1. Mg2AsPO7 [Cm], holes: r2SCAN + spin-orbit coupling S (600 K, doping 1e+18 cm⁻³) 758 μV/K, S (600 K, doping 1e+19 cm⁻³) 560 μV/K, S (600 K, doping 1e+20 cm⁻³) 362 μV/K, S (600 K, doping 1e+21 cm⁻³) 171 μV/K
2. Ti4C2PSe [No. 187]: r2SCAN elastic tensor component C11 331 GPa, elastic tensor component C12 93.8 GPa, elastic tensor component C13 110 GPa, elastic tensor component C33 365 GPa, elastic tensor component C44 161 GPa
3. Tl2URu3O12 [No. 1]: r2SCAN Tl 6s electron count per atom (filled states) 1.7, thallium 6s band centre (filled states only, Fermi level at zero) -3.67 eV, Tl 6p electron count per atom (filled states) 0.5, thallium 6p band centre (filled states only, Fermi level at zero) -3.18 eV, U 6d electron count per atom (filled states) 1.7, uranium 6d band centre (filled states only, Fermi level at zero) -4.08 eV
4. Pd2Cu2Sb [No. 166]: r2SCAN hyperbolic bandwidth 0.00 eV, average interband ε₂ between 800 and 2500 nm 19
5. KBa2PaS5 [No. 71]: r2SCAN+rVV10 occupied Pa 5f band center relative to the valence band maximum -1.36 eV, S 3p electron count per atom (filled states) 4.9, occupied S 3p band center relative to the valence band maximum -1.66 eV
6. (0001) β-indium monoselenide surface [No. 194]: r2SCAN+rVV10 surface formation energy 0.13 J/m^2
7. BaCr0.75Co0.25P2O7 [No. 2], random alloy: r2SCAN+U ΔH_mix 1.5 meV atom⁻¹, regular-solution interaction parameter 0.087 eV per shared site, net spin magnetic moment per atom 0.00 μB per atom, theoretical density 4.17 g/cm3, volume expansion relative to Vegard's rule 0.2 %
8. rock-salt silicon carbide [No. 225]: TPSS (remark: doubtful: it includes the strain energy of another functional's geometry) heat of formation 0.33 eV atom⁻¹; vs expt.: SiC (phase not stated): formation enthalpy -65.3 kJ/mol (298 K)
9. FePd(001) grown on Pd(100): r2SCAN+rVV10 work of separation per unit area 5.77 J/m^2, smallest cross-interface atomic separation 2.61 Å, contact potential difference Φ(FePd) − Φ(Pd) -0.754 eV
10. (001) TaRh surface [No. 51], thickness t = 9.6 Å: HSE06 (remark: doubtful: it includes the strain energy of another functional's geometry) surface formation energy 2.53 J/m^2
11. C16H13Cl [No. 2]: r2SCAN+rVV10 shifted to the HSE06 gap zero-frequency electronic refractive index 1.83, ε_inf 3.36, real refractive index (589 nm) 1.89, birefringence in the long-wavelength limit 0.250, Δn at 589 nm 0.298, V_d 18
12. SrV6O11 [No. 63]: r2SCAN+U saturation magnetisation μ_0M_s 0.37 T, spin polarisation at the Fermi level 100 %
13. Sc2Hf2Zr5 [No. 12]: r2SCAN heat of formation 0.07 eV atom⁻¹
14. Ba5Sb4 [No. 64], holes: HSE06 + spin-orbit coupling S (900 K, doping 1e+18 cm⁻³) 152 μV/K, S (900 K, doping 1e+19 cm⁻³) 316 μV/K, S (900 K, doping 1e+20 cm⁻³) 208 μV/K, S (900 K, doping 1e+21 cm⁻³) 38 μV/K
15. TiV3O9 [No. 9]: r2SCAN+U and HSE06 (remark: signs depend on the cell's orientation) piezoelectric stress constant (e11) -0.24 C/m2, piezoelectric stress constant (e12) -0.16 C/m2, piezoelectric stress constant (e13) 0.01 C/m2, piezoelectric stress constant (e15) -0.10 C/m2, piezoelectric stress constant (e24) 0.02 C/m2, piezoelectric stress constant (e26) 0.11 C/m2
16. RbTlGe2Cl6 [R3]: HSE06 lowest zone-center optical phonon frequency (negative if imaginary) 33.57 cm^-1
17. AsTe [No. 164]: HSE06 theoretical band gap 0.00 eV
18. CdI2-type silicon disulfide [No. 164], under uniaxial strain of -1% in the [11-20] direction: PET-OMat-S+D3(BJ) (machine-learned potential) cell volume per atom 17.9 Å^3/atom; vs expt.: unstrained SiS2 (I-42d): volume 21.34 Å³/atom (diffraction)
19. VW3 [No. 71]: SevenNet-0 (machine-learned potential) lowest zone-center optical phonon frequency (negative if imaginary) 83.59 cm^-1
20. Na2TlInS4 [P2/m]: r2SCAN average atomic basin volume of sodium from Bader analysis 9.4 Å³, average atomic basin volume of thallium from Bader analysis 19.1 Å³, average atomic basin volume of indium from Bader analysis 15.2 Å³, average atomic basin volume of sulfur from Bader analysis 30.0 Å³
21. V3As2O9 [No. 100]: r2SCAN+U cell volume per atom 13.1 Å^3/atom
22. Ag7IrF12 [No. 2]: r2SCAN elastic tensor component C24 -3.3 GPa, elastic tensor component C25 3.5 GPa, elastic tensor component C26 -1.6 GPa, elastic tensor component C34 1.0 GPa, elastic tensor component C35 2.6 GPa, elastic tensor component C36 2.7 GPa
23. MnFe [C2/m]: r2SCAN partial DOS of Mn 3d states at E_F per eV and Mn atom 0.46, partial DOS of Fe 3d states at E_F per eV and Fe atom 0.62
24. Mn2NiIr [I-4m2]: r2SCAN mean atoms-in-molecules (AIM) charge on Mn 0.70 e, mean atoms-in-molecules (AIM) charge on Ni -0.21 e, mean atoms-in-molecules (AIM) charge on Ir -1.20 e
25. RbK2NbO4 [I-42m]: HISS (remark: doubtful) m_h* (harmonic average over directions) 3.557 m_0
26. Ni4SbAs [No. 74]: r2SCAN mean atoms-in-molecules (AIM) charge on Ni 0.00 e, mean atoms-in-molecules (AIM) charge on Sb 0.21 e, mean atoms-in-molecules (AIM) charge on As -0.21 e
27. tetragonal perovskite lead titanate, under uniaxial strain of +0.75% in the [110] direction: SevenNet-l3i5+D3(BJ) (machine-learned potential) cell volume per atom 12.9 Å^3/atom; vs expt.: unstrained PbTiO3 (P4mm): volume 12.66 Å³/atom (90 K, diffraction)
28. Ca2RhCu2 [No. 71]: r2SCAN heat of formation -0.25 eV atom⁻¹
29. Pt3GaB [No. 11]: r2SCAN interband ε_2 at 0.5 eV 51, interband ε_2 at 0.75 eV 34, interband ε_2 at 1 eV 30, interband ε_2 at 1.25 eV 25, interband ε_2 at 1.5 eV 22, interband ε_2 at 2 eV 18
30. C12H8FN3 [No. 2]: r2SCAN+rVV10 conduction-band effective mass at 4° from [01−1] 1.7 m_0, conduction-band effective mass at 14° from [1−10] 3.1 m_0, conduction-band effective mass at 18° from [111] 16 m_0
31. SrVF6 [No. 2]: r2SCAN+U V_zz(Sr) 3.38 ×10²¹ V/m², η_Q(Sr) 0.69, modulus of the strontium nuclear quadrupole coupling e²Qq/h 24.9 MHz, frequency of the uppermost Sr NQR line 3.99 MHz, V_zz(V) 10.1 ×10²¹ V/m², η_Q(V) 0.50
32. C6H6CaCl2N2O [No. 7]: r2SCAN+rVV10 mean atoms-in-molecules (AIM) charge on Ca 1.61 e, mean atoms-in-molecules (AIM) charge on C 0.43 e, mean atoms-in-molecules (AIM) charge on O -1.28 e, mean atoms-in-molecules (AIM) charge on N -1.34 e, mean atoms-in-molecules (AIM) charge on H 0.23 e, mean atoms-in-molecules (AIM) charge on Cl -0.80 e